trigonal MnPdRhO₆ (P3̄1c)
functional: HSE06
computed bandgap: 0.92 eV

tetragonal ScZrMoO₆ (P4₂nm)
functional: HSE06
computed bandgap: 2.07 eV

monoclinic ZnSbF₅ (P2₁/c)
functional: HSE06
computed bandgap: 5.23 eV

ZrTa2N4 (Cmcm)
functional: HSE06
computed bandgap: 0.00 eV

rhombohedral IrI₃ (R3̄)
functional: HSE06
computed bandgap: 2.31 eV
lab value: IrI3 (C2/m): band gap 1.49 eV (powder, 295 K, diffuse reflectance)

TaNb3Be4B4 (Pmm2)
functional: HSE06
computed bandgap: 0.00 eV

Zn3SeS2 (Cc)
functional: G0W0 with spin-orbit coupling
computed bandgap: 3.26 eV

tetragonal CeCu₂NpO₂S₂ (P4mm)
functional: HSE06
computed bandgap: 1.88 eV